DFT results

| formula | space group | case | theory | remark | result | experiment |
|---|---|---|---|---|---|---|
| orthorhombic Sc2ZnN | Cmcm, orthorhombic | - | DFT-r2SCAN | - | mass per unit volume 4.67 g/cm^3; ΔE vs. competing phases 56 meV per atom; energy of cohesion 4.82 eV per atom; D(E_F) 0.44 per eV per atom | - |
| tetragonal TiTa2Al4 | I4/mmm, tetragonal | - | rev-vdW-DF2 | doubtful: the average over energy may be far from the value at the Fermi level itself, and can even change the other way | density of states N(E) averaged over approximately E_F ± 0.2 eV 0.410 states/eV per atom | - |
| Heusler Fe2TiSn | Fm-3m | (111) surface, ending in Ti over Fe | DFT-r2SCAN | - | work function 3.49 eV | - |
| Li2HfBr6 | P-31m | sheet, 2 layers | HSE06+D3 | - | calculated band gap E_g 4.53 eV | - |
| orthorhombic BaLaCuTe3 | Cmcm, orthorhombic | - | r²SCAN+rVV10 | - | volume 33.1 Å3/atom | BaLaCuTe3 (Pnma): volume 32.60 Å³/atom (diffraction) |
| CdInAsS | R3m | - | perturbation theory (r²SCAN) | - | AMSET input high-frequency relative permittivity 8.5 | - |
| tetragonal Y3MgIr2 | P4/mmm, tetragonal | - | DFT-r2SCAN | - | DOS at E_F 0.48 per eV per atom | - |
| monoclinic Sr2SnRuO6 | C2/m, monoclinic | - | SCAN | doubtful: the run may have ended in a false, metastable or unconverged electronic or spin state | density of states N(E) averaged over approximately E_F ± 0.4 eV 0.685 states/eV per atom; maximum atom-resolved spin moment 0.000 μ_B | - |